Simulation summary

At the r²SCAN level, Y₁₁Pt₄Al₉ in Cmmm shows a ρλ product along the least favorable axis of 56.1 ×10⁻¹⁶ Ω m².

According to r²SCAN, Ag₄InSb in F4̄3m has an interband part of Im ε(ω) at a photon energy of 0.5 eV of 135, an interband part of Im ε(ω) at a photon energy of 0.75 eV of 73, an interband part of Im ε(ω) at a photon energy of 1 eV of 34, an interband part of Im ε(ω) at a photon energy of 1.25 eV of 22, an interband part of Im ε(ω) at a photon energy of 1.5 eV of 19 and an interband part of Im ε(ω) at a photon energy of 2 eV of 22.

At the r2SCAN-L level, V2AlC MAX phase in P63/mmc shows a ΔH_f of -0.55 eV/atom. Measurements on it find a formation enthalpy of -188.3 kJ/mol, or -0.4879 eV/atom (298 K, from measured equilibrium temperature).

According to r²SCAN, recoil-free γ-ray resonance absorption by iridium-193 in Ti₅MnIr₄ in P4/mmm has a mean IS (vs. metallic Ir) of 1.27 mm/s.

At the r²SCAN level, the interchange of one Ag atom and one Au atom in Sc₃AgAu₂ in P4/mmm (charge: 0) shows a close anti-site pair energy of -0.17 eV.

According to r²SCAN, Li₂MnRhO₆ in C2 has a ΔH_f of -1.48 eV/atom.

According to r²SCAN, Ba₂SrTaO₆ in C2/m has a V/N of 16.4 Å3/atom.

According to r2SCAN+rVV10, amorphous 69.5Ta₂O₅-20.3BaO-10.2TiO₂ (mol%) (remark: a learned potential made the glass) has a mass density ρ_m of 7.175 g cm⁻³, a Young's modulus E of 82.400 GPa, a mean coordination of the cations of 5.978, an average bond length d_avg of 2.111 Å and a formation energy per atom (E_form) of -3.102 eV/atom.

According to r²SCAN, TaFeSi₂ in Pbam has a V/N of 12.9 Å3/atom.

According to r2SCAN+U, MnH2P2O7 in C2/c has an avg. Bader vol. (Mn) of 10.3 Å3, an avg. Bader vol. (H) of 1.3 Å3, an avg. Bader vol. (P) of 2.9 Å3 and an avg. Bader vol. (O) of 15.9 Å3.

At the r²SCAN level, AuInGa₂ in R3m shows a bare plasma frequency ω_pl of 7.95 eV, an rms electron group velocity at E_F of 12.7 ×10⁵ m/s, a ρλ of 10.1 ×10⁻¹⁶ Ω m², a lowest free-carrier plasma energy of 7.76 eV, a largest principal plasma frequency of 8.33 eV and a resistivity–mean free path product along the best axis of 9.28 ×10⁻¹⁶ Ω m².

According to r²SCAN, β-Sr₂SiO₄ in P2₁/c has a V/N of 14.0 Å3/atom.